NaO5PTe [P-1], (10-1) slab, outermost layer Na, subsurface O, from the bulk band edges by hybrid DFT (HSE06) → E_vac − E_VBM 5.5 eV
dittmarite-type H2KNiO5P, (100) slab, slab thickness = 5.5 Å by DFT (r2SCAN) → largest local magnetic moment (spin contribution) 1.635 Bohr magnetons
BeCuGaS3 [Cm], keeping the BeCuGaSe3 lattice by DFT (PBEsol) → calculated lowest direct bandgap 0.550 eV
P4Sr3Zn2 [C2/m] by HSE06 with spin–orbit coupling → undoped Seebeck coefficient along the third-best conducting direction at 300 K 349 uV/K, undoped Seebeck coefficient along the third-best conducting direction at 600 K 241 uV/K, undoped Seebeck coefficient along the third-best conducting direction at 900 K 191 uV/K
Cd3Hg2STe4 [Imm2] by DFT (PBEsol) → polycrystalline shear modulus in the Voigt-Reuss-Hill approximation 14.26 GPa, polycrystalline Young's modulus (Hill) 38.66 GPa, νH 0.356, longitudinal acoustic velocity (polycrystalline average) 3.105 km/s, vt (polycrystal) 1.469 km/s, θD from the mean sound velocity 154.7 K
Ga3Mg2Zn [Cmcm] by DFT (r2SCAN) → ΔEf -0.1 eV/atom
Fm-3m Ni(110)/F-43m GaSb(110) junction by r2SCAN+rVV10 → minimum atom–atom distance between film and substrate 2.40 Å, dipole-induced potential shift at the interface -0.06 eV
SSe2TeZn4 [P-4m2] by MN12-SX → calculated lowest direct bandgap 2.057 eV
LuRb6S4 [P6_3mc] by r2SCAN+rVV10 → density of states at the Fermi level 0.11 per eV per atom
NiS2 [P-3m1] by vdW-DF-cx → cell volume per atom 15 Å³ per atom [measured: NiS2 (Pa-3): volume = 15.33 Å³/atom (diffraction)]
AgGa2Sc8 [C2/m] by DFT (r2SCAN) → Sc 3d orbital occupancy per atom 1.8, EF-referenced center of mass of the occupied Sc 3d partial DOS -1.12 eV, Ag 4d orbital occupancy per atom 9.7, EF-referenced center of mass of the occupied Ag 4d partial DOS -5.51 eV, Ga 4s orbital occupancy per atom 1.3, EF-referenced center of mass of the occupied Ga 4s partial DOS -6.61 eV
AuGa3Y2 [Fmmm] by DFT (r2SCAN) → mean Bader effective charge QB of Y 1.70 e, mean Bader effective charge QB of Au -1.52 e, mean Bader effective charge QB of Ga -0.63 e
Bi2O6Sr [P-31m] by r2SCAN+rVV10 → cell volume per atom 16 Å³ per atom [measured: volume = 15.77 Å³/atom (diffraction)]
MgRh14Cu [P4/mmm] by DFT (r2SCAN) → Rh 4d orbital occupancy per atom 8.2, EF-referenced center of mass of the occupied Rh 4d partial DOS -2.93 eV, Cu 3d orbital occupancy per atom 9.7, EF-referenced center of mass of the occupied Cu 3d partial DOS -2.66 eV
Tc2Cl8F [C2/m] by r2SCAN+rVV10 → cell volume per atom 26 Å³ per atom
TbCuGe [P63mc] by hybrid DFT (HSE06) (remark: 4f levels left out) → calculated band-gap energy 0.0 eV
Im-3m Na(110)/Cmcm FeAl6(111) junction by r2SCAN+rVV10 → interfacial work of separation 1.09 J/m^2, minimum atom–atom distance between film and substrate 2.94 Å, Φ(film) − Φ(substrate) -1.41 eV
Ag2S4SnY [P2/m] by DFT (r2SCAN) → ħω_p (intraband, unscreened) 3.24 eV, lowest of the three principal unscreened plasma energies 2.50 eV, lowest plasmon energy 15.51 eV, interband absorption onset energy 1.03 eV, absorptance averaged over the solar spectrum in the opaque limit 69 %, VLT (10 nm film) 51 %
Y5SbP4 [Immm], +6.75% shear strain between [010] and [001] by hybrid DFT (HSE06) → calculated band-gap energy 0.0 eV
CaCu2GaZn [Imm2] by DFT (r2SCAN) → ħω_p (intraband, unscreened) 6.10 eV, lowest of the three principal unscreened plasma energies 5.59 eV, lowest plasmon energy 11.97 eV, −ε1/ε2 at 633 nm 1.1, absorptance averaged over the solar spectrum in the opaque limit 26 %, VLT (10 nm film) 31 %
Al4Ce [I4/mmm] by DFT (r2SCAN) → D_calc 4.00 g/cm3 [measured: density = 4.253 g/cm³ (tetragonal, X-ray density)]
Ce2CI2 [R-3m] by r2SCAN+rVV10 → net magnetization 0.4 μ_B/atom
LaZn12 [I4/mmm] by DFT (r2SCAN) → ħω_p 5.46 eV, √⟨v_F²⟩ 9.49 ×10⁵ m/s, interconnect figure of merit ρλ 16.7 ×10⁻¹⁶ Ω m², lowest plasma frequency ωp 4.79 eV, ħω_p (max) 6.61 eV, ρ0λ along the best axis 11.6 ×10⁻¹⁶ Ω m²
KTl2UBr6 [R3] by r2SCAN+U → net magnetization 0.3 μ_B/atom
CdMg2Se4Zn [Pmm2] by DFT (PBEsol) → bulk modulus B 52 GPa
Ca3MnN3 [Cmcm] by DFT (r2SCAN) → maximum local spin magnetic moment μ_spin within a sphere 1.56 Bohr magnetons
B6Ba3H2O13 [Pc] by DFT (r2SCAN) → stiffness coefficient c11 196 GPa, stiffness coefficient c12 52.6 GPa, stiffness coefficient c13 52.8 GPa, stiffness coefficient c22 135 GPa, stiffness coefficient c23 49.4 GPa, stiffness coefficient c33 108 GPa
O8Sn3Zr [Cm] by DFT (r2SCAN) → ω_max(Γ) of the simulation cell 873.4 cm⁻¹, mixing energy relative to SnO2 and ZrO2 in the C2/m structure -1.942 meV per atom
PaS2I [Pmmn], at 300 K by r2SCAN+rVV10 → lattice heat conductivity 3.8 W/m·K, kL (no isotope scattering) 3.8 W/m·K, κph with boundary scattering for 100 nm grains 2.8 W/m·K, lattice thermal diffusivity αL 2.9 mm²/s, heat capacity at constant volume (Cv) 1.30 MJ/(m³ K), heat-capacity-weighted anharmonic phonon linewidth as a percentage of frequency 1.1
CsMoO6S [P312] by MACE-MPA-0 (machine-learned potential) (remark: without LO-TO splitting) → highest optical phonon frequency at Γ 707 cm⁻¹
IrRu5V4 [C2/m] by DFT (r2SCAN) → stiffness coefficient c46 -19.4 GPa
NbO2 [I4_1/a], H at an interstitial site by hybrid DFT (HSE06) (remark: further charges may be stable) → transition level (−1/+1) above Ev 1.24 eV, transition level (−1/+1) below Ec 0.04 eV